Computed values

TiBa2O4 (P2_1/c), Cs dopant on a Ba site (6-fold site), 1 of 8 replaced by HSE -> lattice constant a 6.169 Å, lattice constant b 7.777 Å, lattice constant c 12.03 Å, mean distance from the doped site to its 6 nearest neighbours 3.055 Å, change in volume per atom 2.153 %
Cs6TlTe4 (P63mc) by r²SCAN+rVV10 -> field gradient Vzz (Tl) -2.20 ×10²¹ V/m², field gradient's asymmetry (Tl) 0.00
rock-salt RbCl (Fm-3m) by revTPSS -> volume 37.4 Å³ per atom [measured: volume = 35.60 Å³/atom (diffraction)]
Nb2Ge (Pnma) by r²SCAN -> elastic constant (C44) 111 GPa, elastic constant (C55) 82.5 GPa, elastic constant (C66) 142 GPa
In3CuP2Te2 (P-4m2), Cu-on-In antisite defect, defect at 1d (0, 0, 0.5), synthesis conditions under which it forms most readily by r²SCAN+rVV10 with HSE06 band edges (remark: further charges may be stable) -> formation energy with Fermi level in mid gap 0.86 eV
AgRbB2Cl8 (R-3) by r²SCAN+rVV10 -> electrons per atom (filled shells, Rb 4p) 6.0, band centre from the valence band top (filled shells, Rb 4p) -9.11 eV, electrons per atom (filled shells, Ag 4d) 9.9, band centre from the valence band top (filled shells, Ag 4d) -1.47 eV, electrons per atom (filled shells, B 2p) 2.1, electrons per atom (filled shells, Cl 3p) 5.3
Ba4Si2Te5Se3 (100) (P1), a half-occupied layer of Se termination above Ba2SiTe2 and TeSe, from the bulk band edges by r²SCAN+rVV10 -> surface ionization energy 5.27 eV
C20H18N4 (P-1) by r²SCAN+rVV10 -> shear modulus 5.6 GPa, Young's modulus 14.8 GPa, Poisson ratio 0.33, density 1.35 g/cm³, hydrostatic bulk modulus 12.2 GPa, universal anisotropy index 4.2
Ca2Ag3 (R-3m) by r²SCAN -> colour CIELAB (L*) 88, colour CIELAB (a*) 1, colour CIELAB (b*) 5, colour CIELAB (C*) 5
Bi2Sr3 (R-3c) by DFT-LDA (remark: doubtful: it includes the strain energy of another functional's geometry) -> energy of formation -0.85 eV per atom
ordered Sn0.5Si0.5 (P6_3/mmc) by SCAN (remark: doubtful: it includes the strain energy of another functional's geometry) -> energy of formation 0.15 eV per atom
ZrNi on AlSb(001) by r²SCAN with HSE06 band edges (remark: this method failed its lab check) -> electron barrier 0.94 eV, hole barrier 0.63 eV
CuNiCo4 (P3m1) by DFT-LDA -> volume 10.2 Å³ per atom
Y6Co2Te (Immm) by r²SCAN -> states at the Fermi level 0.55 per eV per atom
CaSr2BN3 (P4/mmm), La dopant on a Sr site by DD-RSH-CAM -> transition level above valence band (+1/0) 2.18 eV, transition level below conduction band (+1/0) 0.00 eV
CoHf2Si2 (P4/mbm) by r²SCAN + SOC -> orbital moments (spins along c, Co) 0.046 μB, orbital moments (spins along a, Co) 0.064 μB
Ga2LaCa3 (Pmc2_1) by r²SCAN -> nearest neighbours (Ca–Ga) 3.07 Å, nearest neighbours (La–Ga) 3.17 Å
Ni4PdPt5 (Pmmm) by r²SCAN -> field gradient Vzz (Pd) -0.83 ×10²¹ V/m², field gradient's asymmetry (Pd) 0.57, quadrupole coupling size (Pd) 13.2 MHz, highest NQR line (Pd) 3.75 MHz
Al3AgAs2Te2 (P-4m2), H interstitial, in the growth environment that most promotes this defect by r²SCAN+rVV10 with HSE06 band edges -> formation energy with Fermi level in mid gap 1.20 eV
PtSn2S5Se (P3m1) by r²SCAN+rVV10 -> volume 22.0 Å³ per atom
Al2NiDy (Cmcm) by r²SCAN+rVV10 -> highest plasma frequency 4.76 eV, ratio of the highest to the middle plasma frequency 1.3
Al4V2Hf (I4/mmm) by r²SCAN -> elastic constant (C11) 238 GPa, elastic constant (C12) 105 GPa, elastic constant (C13) 47.5 GPa, elastic constant (C33) 257 GPa, elastic constant (C44) 97.7 GPa, elastic constant (C66) 133 GPa
Mg2SiO4 (Cmc2_1), at a temperature of 600 K by r²SCAN -> lattice thermal conductivity within one 100 nm grain (a) 7.2 W/(m K), lattice thermal conductivity within one 100 nm grain (b) 3.4 W/(m K), lattice thermal conductivity within one 100 nm grain (c) 4.0 W/(m K)
InBr3 (R-3), Se dopant on a Br site, in the growth environment that most promotes this defect by r²SCAN+rVV10 with HSE06 band edges -> formation energy with Fermi level in mid gap 1.37 eV